With HSE06+D3(BJ), we obtain for P (phosphorus) [Amm2, No. 38] (-2% biaxial strain in the (001) plane) a calculated bandgap energy of 1.4 eV. Experimentally, unstrained P (orthorhombic black phosphorus (A17), Cmce) has a band gap of 0.35 eV. With r²SCAN, we obtain for SnAg<sub>4</sub>P<sub>10</sub> [R3m, No. 160] a modulus of rigidity of 37.2 GPa, a Young's modulus of 94.3 GPa, a lateral contraction ratio ν of 0.27, a mass density of 4.71 g/cm^3, a bulk modulus (K) of 67.1 GPa and a universal elastic anisotropy (A<sub>U</sub>) of 0.89. Calculations on ScYLa<sub>2</sub> [Pmmm, No. 47] with r²SCAN (remark: metallic, and in good metals electrons carry most of the heat) yield a ratio of bulk modulus to shear modulus of 1.69, a longitudinal acoustic velocity of 3.41 km s⁻¹, a shear wave velocity of 1.96 km s⁻¹, an average sound velocity of 2.18 km s⁻¹, a θ<sub>Debye</sub> of 202 K and a minimum lattice thermal conductivity κ<sub>min</sub> of 0.40 W m⁻¹ K⁻¹. Calculations on fluorite-type strontium chloride with revPBE yield a formation energy of -2.4 eV atom⁻¹. When it is measured, the formation enthalpy is -828.4 kJ/mol (298 K). With HSE, we obtain for Ba<sub>2</sub>LaC<sub>3</sub>O<sub>9</sub>F [P2<sub>1</sub>/m, No. 11] an electronic contribution to the dielectric constant of 2.83, an index of refraction of 1.68, a birefringence Δn of 0.147, a reflectance R (hν < E<sub>g</sub>) of 0.065 and a high-frequency polarizability α<sub>∞</sub> of 19.7 Å³ per formula unit. Calculations on TcNa<sub>3</sub>O<sub>5</sub> [P3<sub>1</sub>21, No. 152] with r²SCAN yield an electron eff. mass (ab plane) of 7.8 m0 and a conduction-band effective mass along c of 15 m0. With r²SCAN, we obtain for the (100) Y<sub>3</sub>C<sub>4</sub> surface [P4/mnc, No. 128] (top layer Y<sub>3</sub>C<sub>3</sub>, then 2 C, Y<sub>3</sub>C<sub>3</sub>, Y<sub>3</sub>C<sub>4</sub>, Y<sub>3</sub>C<sub>3</sub>, 2 C, Y<sub>3</sub>C<sub>3</sub>, Y<sub>3</sub>C<sub>3</sub>, 2 C, Y<sub>3</sub>C<sub>3</sub>, Y<sub>3</sub>C<sub>4</sub>, Y<sub>3</sub>C<sub>3</sub>, 2 C, Y<sub>3</sub>C<sub>3</sub> and 2 Y) an electron work function of 2.7 eV. With r2SCAN+rVV10, we obtain for Ca<sub>2</sub>BaS<sub>3</sub> [P-3m1, No. 164] a valence-band hole effective mass within the ab plane of 0.98 m0 and an effective hole mass along the crystallographic c axis of 0.68 m0. With r²SCAN, we obtain for Au<sub>3</sub>La [Fm-3m, No. 225] a σ<sub>abs</sub>/V for a small spherical nanoparticle in water at λ = 400–700 nm of 30 μm²/μm³ and a σ<sub>abs</sub>/V for a small spherical nanoparticle in water at λ = 700–1350 nm of 3.8 μm²/μm³. Calculations on InY<sub>4</sub> [C2/m, No. 12] with r²SCAN yield a magnetization M of 0.2 μB per atom. Calculations on Mn substituting for Cu in CaNi3CuB [P6/mmm] (1 in 6) with r²SCAN yield a length of lattice vector a of 5.072 Å, a cell length c of 6.783 Å, an average distance from the impurity site to the 6 nearest atoms of 2.520 Å and a volume change per atom of 0.892 %. Calculations on Nd<sub>2</sub>Si<sub>2</sub>O<sub>7</sub> (neodymium disilicate) [P2<sub>1</sub>/c, No. 14] with r²SCAN yield a modulus of rigidity of 52 GPa and a Young's modulus of 134 GPa. Measurements on Nd2Si2O7 (type A, P41) find a Young's modulus of 153 GPa (ceramic, 300 K, nanoindentation).